When orthorhombic TiCu2SrS4 in I222 is calculated with DFT-r2SCAN, the mean Bader basin volume (Sr) is 19.5 Å³, the mean Bader basin volume (Cu) is 15.0 Å³, the mean Bader basin volume (Ti) is 9.9 Å³ and the mean Bader basin volume (S) is 27.6 Å³.

When monoclinic SnN2S2 in C2/m is calculated with r2SCAN+rVV10, the bulk modulus is 20 GPa.

When a monoclinic ZnCdTeSe(20-1) slab in Cc (top layer ZnTe, then CdSe, from the bulk band edges) is calculated with DFT-HSE06, the surface ionization energy is 5.87 eV.

When tetragonal PdB2O4 in I-42d is calculated with r2SCAN+SOC (remark: The undoped crystal's own electrons and holes change the coefficient by 10 μV/K or more up to 10¹⁹ per cm³ at 900 K, and the second set's often at heavier doping and lower temperature too. Those values hang on the gap, and on giving electrons and holes the same relaxation time. r2SCAN usually makes a gap too narrow. HSE06 gives these bands a gap of 2.92 eV; The holes are so heavy that they may hop rather than move in bands, which the calculation assumes), the undoped Seebeck coefficient (a, 600 K) is -850 μV/K, the undoped Seebeck coefficient (a, 900 K) is -624 μV/K and the undoped Seebeck coefficient (c, 600 K) is -20 μV/K.

We ran DFT-r2SCAN on CrNiSi in Pnma and found that its magnetic moment is 0.00 μB/atom.

We ran DFT-HSE06 on rhombohedral MnY3Li4Se8 in R-3m and found that its calculated gap of one spin is 2.43 eV.

When sulvanite-type VCu3Te4 in P-43m is calculated with DFT-r2SCAN (remark: without LO-TO splitting), the highest zone-center phonon is 293 cm-1.

When Ag3AsS3 (11-20) contacted by Cu (111) is calculated with r2SCAN+rVV10 with HSE06 band edges (remark: this method failed a lab check: a barrier's change between two metals on one substrate), the electron barrier is 0.860 eV and the hole barrier is 0.917 eV.

We ran DFT-r2SCAN on orthorhombic GaIrLa in Pnma and found that its resistivity times mean free path along worst axis is 34.3 ×10⁻¹⁶ Ω m².

We ran DFT-r2SCAN on MgCdS2 in P-4m2 and found that its density is 3.48 g/cm³, its energy above competing phases is 17 meV/atom and its cohesive energy is 3.40 eV/atom.

When monoclinic ScCuS2 in P2/m is calculated with DFT-r2SCAN, the shear modulus is 42.6 GPa, the Young's modulus is 109 GPa, the Poisson ratio is 0.27, the density is 3.95 g/cm³, the hydrostatic bulk modulus is 78.7 GPa and the universal anisotropy index is 0.48.

When tetragonal Bi3SnAg4Sr2 in P-4m2 is calculated with r2SCAN+rVV10, the interband ε2 (0.5 eV) is 51, the interband ε2 (0.75 eV) is 25, the interband ε2 (1 eV) is 16, the interband ε2 (1.25 eV) is 10, the interband ε2 (1.5 eV) is 9.8 and the interband ε2 (2 eV) is 14.

When monoclinic Sc6GeSi2S3 in C2/m is calculated with DFT-r2SCAN, the resistivity times mean free path along worst axis is 46.0 ×10⁻¹⁶ Ω m².

We ran DFT-PBEsol on orthorhombic GaNi4Y in Cmmm and found that its volume is 13.6 Å³/atom.

We ran r2SCAN+SOC on holes in orthorhombic GaInZnO4 in Cmcm and found that its Seebeck coefficient at 600 K (doping 1e+18 per cm³) is 776 μV/K, its Seebeck coefficient at 600 K (doping 1e+19 per cm³) is 578 μV/K, its Seebeck coefficient at 600 K (doping 1e+20 per cm³) is 380 μV/K and its Seebeck coefficient at 600 K (doping 1e+21 per cm³) is 190 μV/K.

We ran r2SCAN+rVV10 on Fm-3m CaSe(100) on Pmc21 ScAlN2(110) [wurtzite (10-10)] and found that its work of separation is 0.879 J/m², its shortest distance across is 2.41 Å and its interface dipole is 0.628 eV.

We ran DFT-r2SCAN on GaSi4H3Se in P21/m and found that its volume is 23.9 Å³/atom.

We ran r2SCAN+SOC on AuI in P42/ncm and found that its undoped conductivity over relaxation time (a, 900 K) is 0.0017 ×10¹⁸ per Ω m s and its undoped conductivity over relaxation time (c, 900 K) is 0.0011 ×10¹⁸ per Ω m s.

We ran DFT-r2SCAN on a tetragonal Sc2Y2O(110) slab in P4/mmm (top layer half a layer of Sc2O, then 2 Y) and found that its surface energy is 1.18 J/m2.

We ran DFT-r2SCAN on Ti6Ir2N in C2/m and found that its colour CIELAB (L*) is 75, its colour CIELAB (a*) is 2, its colour CIELAB (b*) is 5 and its colour CIELAB (C*) is 6.

When orthorhombic PtRh4B2 in Ima2 is calculated with DFT-r2SCAN, the calculated band gap with spin-orbit coupling is 0.00 eV.

When rhombohedral RhAuS2 in R-3m is calculated with HSE06+SOC, the undoped Seebeck coefficient (a, 900 K) is -599 μV/K and the undoped Seebeck coefficient (c, 900 K) is -308 μV/K.

We ran r2SCAN+rVV10 on monoclinic Ba6TeSe5 in C2/m and found that its electron mass (at 12° from [10−1]) is 0.41 m_e and its electron mass (across that direction) is 0.42 m_e.

When Mo5Ge3 in P63/mcm is calculated with HSE06+D3, the lattice constant a is 7.311 Å and the lattice constant c is 5.007 Å.

We ran DFT-r2SCAN on rhombohedral PtRh2Y4 in R-3m and found that its permittivity at 633 nm (ε1) is -2.7 and its permittivity at 633 nm (ε2) is 19.

When electrons in Ga5O7(OH) in P63mc is calculated with HSE06+SOC, the Seebeck coefficient at 300 K (doping 1e+18 per cm³) is -331 μV/K, the Seebeck coefficient at 300 K (doping 1e+19 per cm³) is -150 μV/K and the Seebeck coefficient at 300 K (doping 1e+20 per cm³) is -40 μV/K.

When SrMgTaPt2 in I-4m2 is calculated with DFT-r2SCAN, the resistivity at 300 K is 162.9 μΩ cm.

When rhombohedral Lu4Ba3O9 in R3 is calculated with DFT-r2SCAN, the thermal expansion at 300 K (a) is 8.5 ppm/K, the thermal expansion at 300 K (b) is 8.5 ppm/K and the thermal expansion at 300 K (c) is 10.4 ppm/K.

We ran DFT-r2SCAN on orthorhombic VKO3 in Pbcm and found that its calculated band gap is 3.42 eV. When it is measured, the band gap is 3.1 eV (powder, 295 K, diffuse reflectance).

When monoclinic Nb2BaN4 in Cc is calculated with DFT-r2SCAN, the electrons per atom (filled shells, Ba 5p) is 6.0, the band centre from the valence band top (filled shells, Ba 5p) is -11.50 eV, the electrons per atom (filled shells, Nb 4d) is 3.0, the band centre from the valence band top (filled shells, Nb 4d) is -2.90 eV, the electrons per atom (filled shells, N 2p) is 4.2 and the band centre from the valence band top (filled shells, N 2p) is -1.96 eV.

When cubic ZnAuSrBa in F-43m is calculated with DFT-r2SCAN, the unscreened plasma energy of free electrons is 4.61 eV, the lowest plasmon is 3.05 eV, the width of clear window above plasmon is 0.00 eV, the plasmonic quality −ε1/ε2 at 633 nm is 0.61, the sunlight absorbed by an opaque piece is 37 % and the daylight through a 10 nm film is 49 %.

We ran r2SCAN+rVV10 with HSE06 band edges on NaN3 (01-12)/Ba2ZnSb2 (011), fit 2 and found that its valence offset (film less substrate) is -2.97 eV and its conduction offset (film less substrate) is 1.65 eV.